DFT results

According to r2SCAN+rVV10, La$_{2}$SnBi$_{5}$ (Cmmm) has a number of 5d electrons per lanthanum atom in filled states of 2.1, a number of 4f electrons per lanthanum atom in filled states of 0.2, a mean energy of the filled lanthanum 4f states measured from the Fermi level of -1.11 eV, a number of 5s electrons per tin atom in filled states of 1.6, a mean energy of the filled tin 5s states measured from the Fermi level of -6.86 eV and a number of 5p electrons per tin atom in filled states of 2.4. At the r²SCAN level, Sr2N2S (C2/c) shows a separation of the two highest valence bands in the VBM spin channel of 0.16 eV. At the r²SCAN level, amorphous Mg40Si36La24 oxynitride with 26% N (remark: a learned potential made the glass) shows an energy of formation (E$_{form}$) of -2.591 eV/atom. At the r²SCAN level, Rb3Nb(O2)4 (I-42m) shows a mean phonon frequency ⟨ω⟩ for Rb atoms of 81 1/cm, a mean phonon frequency ⟨ω⟩ for Nb atoms of 282 1/cm and a mean phonon frequency ⟨ω⟩ for O atoms of 399 1/cm. At the r²SCAN level, Ti2W2Rh (I4/mmm) shows an atomic volume of 15 Å³ per atom. According to r2SCAN+rVV10, ordered In0.25Ga0.25Al0.5N (#12) has a hole effective mass (harmonic mean over directions) of 0.862 m_0. At the r²SCAN level, Ta$_{3}$NbAu (P$\bar{1}$) shows a D(E$_{F}$) with spin-orbit interaction of 0.89 per eV per atom. According to r²SCAN, BaSrGe (Pnma) has a barium electric field gradient (V$_{zz}$) of 5.89 ×10²¹ V/m², an EFG asymmetry parameter η at the Ba site of 0.53, a Ba NQCC (absolute value) of 33.6 MHz, a highest zero-field quadrupole resonance frequency of the Ba nuclei of 17.6 MHz, a strontium electric field gradient (V$_{zz}$) of 1.79 ×10²¹ V/m² and an EFG asymmetry parameter η at the Sr site of 0.21. At the DSH level, InGa5P2As4 (Pm) (+2.4% biaxial strain in the (001) plane) shows a calculated energy gap of 1.1 eV. According to HSE, Ta diffusing interstitially in ordered zinc-blende Si$_{0.5}$Ge$_{0.5}$ (F$\bar{4}$3m) (q=+1, unpaired electrons: 2) has a barrier to long-range migration in three dimensions of 2.04 eV. At the r2SCANh level, TiS$_{3}$ (P2$_{1}$/m) shows an atomic volume of 19 Å³ per atom. Experimentally, it has a volume of 18.12 Å³/atom (293 K, diffraction). According to HSE06+BSE, K2NiF4-type Rb$_{2}$ZnF$_{4}$ (I4/mmm) has a ground-state direct-exciton binding energy of 2.263 eV, a lowest optically allowed excitonic transition energy of 6.421 eV and a real part of the complex refractive index at 589 nm with excitonic effects of 1.516. According to r²SCAN, a (0001)-oriented surface of CaZr$_{2}$N$_{3}$ (P$\bar{3}$m1) has an E$_{surf}$ of 1.8 J/m2. At the r²SCAN level, LiAgInF$_{6}$ (P4$_{2}$nm) shows a MFA critical temperature T$_{c}$ of 42 K, a Curie–Weiss θ of -42 K, a spin-wave bandwidth of 22 meV and a fastest spin-wave speed of 16 km/s. According to HSE, Ba3Al2Zn (P4/mmm) has a minimum optical phonon frequency ω$_{min}$ at the Γ point (imaginary modes negative) of 51.07 1/cm. According to HSE, Y$_{6}$Al$_{2}$O (Fm$\bar{3}$m) has a ΔH$_{f}$ of -0.9 eV/atom. According to r²SCAN, TlSe-type In$_{0.5}$Ga$_{0.5}$Te (I4/mcm) (external pressure of 1 GPa) (remark: doubtful) has a minimum optical phonon frequency ω$_{min}$ at the Γ point (imaginary modes negative) of -36.57 1/cm. At the r²SCAN level, KTlZnF$_{4}$ (I4mm) shows an electron effective mass in the ab plane of 0.45 m_0 and a m$_{e}$* along c of 48 m_0. According to r²SCAN, Pd$_{2}$RhSb (F$\bar{4}$3m) has an atomic volume of 16 Å³ per atom. At the GGA-PBEsol level, a $\mathrm{Co_{Pt}}$ center (6-fold site) in CaCu5-type SrPt$_{5}$ (on 1 of 30 sublattice sites) (remark: doubtful) shows a total spin moment per cell of 1.98 Bohr magnetons. At the GGA-PBEsol level, Cs$_{2}$ScI$_{5}$ (P4/mmm) (-0.75% uniaxial deformation along [001]) shows a strain-induced change in total energy of 0.305 meV atom⁻¹ and a tension-positive uniaxial stress of -0.257 GPa. According to HSE, MgTiIrZn (F-43m) has a ΔH$_{f}$ of -0.5 eV/atom. According to r2SCAN+U, Ni$_{3}$(AsO$_{4}$)$_{2}$ (Cmce) has a G-modulus of 76.4 GPa, a tensile modulus of 196 GPa, a Poisson's ratio of 0.28, a ρ$_{calc}$ of 5.52 g/cm³, a bulk modulus (K) of 151 GPa and a Ranganathan–Ostoja-Starzewski anisotropy index of 0.04. Measurements on Ni3(AsO4)2 (xanthiosite, P21/c) find a density of 5.2 g/cm³. At the rVV10 level, GaSnSe$_{3}$ (P$\bar{3}$1m) ((0001) plane strained biaxially by +1.5%, remaining dimensions unchanged) shows a minimum optical phonon frequency ω$_{min}$ at the Γ point (imaginary modes negative) of 30.44 1/cm.